DFT results

| formula | space group | system | method | volume per atom [Å³ per atom] | measured |
|---|---|---|---|---|---|
| BaCaTe2 (barium calcium telluride) | P4/mmm, tetragonal | - | PET-OMAD-S (machine-learned potential) | 37 | - |
| Pt-Zn compound Pt2Zn | C2/m, monoclinic | - | DFT-r2SCAN | 15 | - |
| Sc-Ru-Sn compound ScRu4Sn3 | I4/mmm, tetragonal | - | DFT-r2SCAN | 16 | - |
| Zr-Fe-Zn compound ZrFe4Zn | F-43m, cubic | - | DFT-r2SCAN | 14 | - |
| AtI7Sn4 | Cm, monoclinic | - | DFT (LDA) | 39 | - |
| LaMg8Al4 | I4/mmm | - | DFT-r2SCAN | 21 | - |
| MgPd8Pt2 | C2/m | - | DFT-r2SCAN | 15 | - |
| silicon | P21/m, monoclinic | at a pressure of 6 GPa | rVV10 | 20 | Si (Fd-3m) at ambient pressure: volume = 20.02 Å³/atom (298 K, diffraction) |
| Ca-Pd-In compound Ca8Pd2In | C2/m, monoclinic | - | DFT-r2SCAN | 32 | - |
| Sc2SbO | Pmmn | - | DFT-r2SCAN | 18 | - |
| Sm2OSe2 | P21/c | - | r2SCAN+rVV10 | 22 | - |
| Zr5Sb (zirconium antimonide) | Cmmm, orthorhombic | - | DFT-r2SCAN | 23 | - |
| Ti3N2 (titanium nitride) | Immm, orthorhombic | - | r2SCAN+rVV10 | 11 | - |
| La2LuAlO6 (lanthanum lutetium aluminum oxide) | R-3, rhombohedral | - | PET-OMat-S (machine-learned potential) | 13 | - |
| Mg-Hf-In compound Mg2HfIn3 | Cmmm, orthorhombic | - | DFT-r2SCAN | 21 | - |
| SnTaNbS6 (tin tantalum niobium sulfide) | Cm, monoclinic | - | SevenNet-0 (machine-learned potential) | 25 | - |